PBE0 run on Eu3Fe5O12 (Ia-3d) finished: V/N = 12.2 Å³ per atom; vs experimental value: volume = 12.20 Å³/atom (diffraction)
r2SCAN meta-GGA run on Ti7C5As4 (R-3m) finished: V/N = 12.9 Å³ per atom
GGA-PBEsol run on tetragonal CsSrBi (P4/nmm), at 1 GPa finished: V/N = 45.6 Å³ per atom
r2SCAN meta-GGA run on tetragonal Ca2Mg2As2O (I4/mmm) finished: V/N = 19.0 Å³ per atom
r2SCAN meta-GGA run on rhombohedral ordered Mg0.8Zn0.2Se (R3m), +1.5% uniaxial strain along [1-100] finished: V/N = 25.7 Å³ per atom
AM05 run on fluorite-type AuGa2 finished: V/N = 18.7 Å³ per atom; vs experimental value: volume = 18.57 Å³/atom (diffraction)
PET-OMat-S (machine-learned potential) run on tetragonal La2Rh4NiPtB2 (I4/mmm) finished: V/N = 15.6 Å³ per atom
vdW-DF-cx run on trigonal AlBNP (P3m1) finished: V/N = 11.7 Å³ per atom
r2SCAN meta-GGA run on orthorhombic NbV2Ge6 (C222) finished: V/N = 15.1 Å³ per atom
r2SCAN meta-GGA run on Tm2BeB3C2 (Pmc21) finished: V/N = 10.7 Å³ per atom
PET-OMAD-S (machine-learned potential) run on orthorhombic HfNb2Pd15Si3 (Cmmm), -0.8% uniaxial strain along [010] finished: V/N = 15.0 Å³ per atom
PET-OMat-S (machine-learned potential) run on Ni2ZnSn4 (R-3m) finished: V/N = 20.1 Å³ per atom
GGA-PBEsol run on monoclinic Fe2CuCo2Pt4 (C2/m) finished: V/N = 13.0 Å³ per atom
r2SCAN+rVV10 run on PbCl2-type europium(II) chloride finished: V/N = 24.5 Å³ per atom
HSE06 hybrid DFT run on tetragonal Rb2HgSiSe4 (I-42m) finished: V/N = 30.3 Å³ per atom
r2SCAN meta-GGA run on tetragonal La2TiPt4Ga3 (P-4m2) finished: V/N = 19.7 Å³ per atom
r2SCAN+rVV10 run on monoclinic CaSc2Po4 (P2/m) finished: V/N = 33.4 Å³ per atom
rev-vdW-DF2 run on monoclinic AgZnGaS3 (Cm) finished: V/N = 21.0 Å³ per atom
HSE06 hybrid DFT run on LaAlS3 (R-3c), +1.5% uniaxial strain along [1-100] finished: V/N = 20.4 Å³ per atom
EAM (force field) run on tetragonal CoCuAuNi2 (P4mm), -0.8% biaxial strain in the (001) plane finished: V/N = 12.4 Å³ per atom
revPBE+D3 run on monoclinic KSi2P3 (C2/c) finished: V/N = 21.6 Å³ per atom; vs experimental value: volume = 22.44 Å³/atom (296 K, diffraction)
MACE-MPA-0 (machine-learned potential) run on monoclinic VMoAlGe3 (Cm) finished: V/N = 15.1 Å³ per atom
SOGGA run on AlV3O6 (R3) (remark: not the ground state) finished: V/N = 9.5 Å³ per atom
r2SCAN meta-GGA run on tetragonal ScTiPt2 (P4/mmm) finished: V/N = 16.6 Å³ per atom
r2SCAN meta-GGA run on La3Mn2N5 (Immm) finished: V/N = 14.6 Å³ per atom
r2SCAN meta-GGA run on orthorhombic FePd3Cu (Cmcm) finished: V/N = 13.8 Å³ per atom
r2SCAN meta-GGA run on tetragonal ZnAl (I41md) finished: V/N = 16.3 Å³ per atom
PBE+U run on Ca2Co2O5 (Cc) finished: V/N = 12.4 Å³ per atom; vs experimental value: Ca2Co2O5 (Pbcm): volume = 11.94 Å³/atom (100 K, diffraction)
r2SCAN meta-GGA run on orthorhombic Ni2CrMoO8 (Amm2) finished: V/N = 11.9 Å³ per atom
r2SCAN meta-GGA run on monoclinic yttrium phosphate (YPO4) (P21/c) finished: V/N = 11.3 Å³ per atom; vs experimental value: YPO4 (I41/amd): volume = 11.90 Å³/atom (diffraction)
r2SCAN+SOC run on rhombohedral Ta2W3 (R-3m) finished: V/N = 16.6 Å³ per atom
r2SCAN meta-GGA run on tetragonal La2Ni4PtSb3 (P-4m2) finished: V/N = 19.4 Å³ per atom